According to r²SCAN+U+rVV10, Mn2WO7 [P-1] (remark: the magnetic order is undecided) has a net magnetic moment μ of 0.07 μ_B/atom. As measured, Fe4NpP12 (Im-3) has a saturation moment per atom of 0.0794 μB (filled skutterudite, single crystal, along [100], 5 K, easy axis, below 1 T). According to r2SCAN meta-GGA, filled skutterudite Fe4NpP12 has a net magnetic moment μ of 0.18 μ_B/atom. At the r²SCAN+U+rVV10 level, Ca2AgMnCl8 [P2/m] shows a net magnetic moment μ of 0.33 μ_B/atom. According to r2SCAN meta-GGA, Y2ZnAl2 intermetallic [No. 12] has a net magnetic moment μ of 0.11 μ_B/atom. At the r2SCAN meta-GGA level, ScRuN (scandium ruthenium nitride) [No. 143] shows a net magnetic moment μ of 0.00 μ_B/atom. At the M11 level, thortveitite-type As2Mn2O7 (ferromagnetically ordered) shows a net magnetic moment μ of 0.91 μ_B/atom. According to DFT-LDA, WV2C3 (tungsten vanadium carbide) [No. 38] has a net magnetic moment μ of 0.00 μ_B/atom. At the r2SCAN meta-GGA level, HfS4Se2V2 [No. 164] (fixed HfZr2S4Se2 cell) shows a net magnetic moment μ of 0.24 μ_B/atom. According to r²SCAN+rVV10, CdSe2TeZn2 [No. 44] has a net magnetic moment μ of 0.00 μ_B/atom. Experiment gives MnFe2Al (Fm-3m) a saturation moment per atom of 0.3425 μB (2 K, spontaneous magnetization). According to r2SCAN meta-GGA, MnFe2Al [F-43m] (remark: not the ground state) has a net magnetic moment μ of 2.02 μ_B/atom. According to r2SCAN meta-GGA, CoAgZn6 intermetallic [No. 25] has a net magnetic moment μ of 0.00 μ_B/atom. According to r²SCAN+D4, Ta6C5 [R-3m] has a net magnetic moment μ of 0.00 μ_B/atom.